{"compound": "orthorhombic AlAuLa", "space_group": "Imm2", "system": "(1 0 0) facet, slab thickness = 9.2 Å", "method": "r2SCAN", "electronic DOS in a window of about ±0.2 eV centered on the Fermi energy [states/eV per atom]": 0.817}
{"compound": "tetragonal GeMnZn", "space_group": "P4/nmm", "method": "HSE06", "remark": "not the ground state", "electronic DOS in a window of about ±0.2 eV centered on the Fermi energy [states/eV per atom]": 0.294, "degree of spin polarisation around EF [%]": -18.44, "max. atomic spin moment ms [μB]": 4.140}
{"compound": "tetragonal LiNi₂P₂", "space_group": "I4/mmm", "system": "biaxial ε∥ = +1.5%, (001) plane", "method": "r2SCAN", "electronic DOS in a window of about ±0.2 eV centered on the Fermi energy [states/eV per atom]": 0.478, "ΔE vs. the undeformed cell [meV atom⁻¹]": 3.559, "average of the two in-plane principal stresses (tension taken as positive) [GPa]": 3.023}
{"compound": "cubic C₆K₂RuTi", "space_group": "Fm3̄m", "system": "in the K₂TiRuO₆ lattice", "method": "OFR2", "electronic DOS in a window of about ±0.2 eV centered on the Fermi energy [states/eV per atom]": 0.429}
{"compound": "cubic Co (cobalt metal)", "space_group": "Fm3̄m", "method": "PBEsol+SOC", "electronic DOS in a window of about ±0.2 eV centered on the Fermi energy [states/eV per atom]": 1.151, "max. atomic spin moment ms [μB]": 1.624, "largest single-atom μ_orb (magnitude) [μB]": 0.068, "lab value": "Co (cubic close-packed (fcc), nanocrystalline, Fm-3m): ordered moment 1.8 μB (film, 21.6 nm, for Co, 300 K, SQUID magnetometry)"}
{"compound": "Fe2Ir2Pd3", "space_group": "R3m", "system": "on the lattice of Fe2Co2Pd3", "method": "HSE06", "electronic DOS in a window of about ±0.2 eV centered on the Fermi energy [states/eV per atom]": 0.454, "degree of spin polarisation around EF [%]": -31.50, "max. atomic spin moment ms [μB]": 3.459}
{"compound": "orthorhombic HfNNb", "space_group": "Pmn2₁", "method": "PBEsol", "electronic DOS in a window of about ±0.2 eV centered on the Fermi energy [states/eV per atom]": 0.324, "Hill shear modulus [GPa]": 131.4, "aggregate Young's modulus Y (VRH) [GPa]": 330.7, "isotropically averaged Drude plasma energy [eV]": 2.473, "directionally averaged resistivity–mean free path product [10⁻¹⁶ Ω m²]": 31.09, "VRH Poisson's ratio": 0.259}
{"compound": "orthorhombic Ni₂Ti", "space_group": "Cmcm", "system": "uniaxially strained by +1% along [010]", "method": "r2SCAN", "remark": "doubtful: the average over energy may be far from the value at the Fermi level itself, and can even change the other way", "electronic DOS in a window of about ±0.2 eV centered on the Fermi energy [states/eV per atom]": 0.856}